The atomic electron affinity of magnesium is not positive, as its atom forms no stable anion.

Lead's atomic electron affinity is 34 kJ/mol.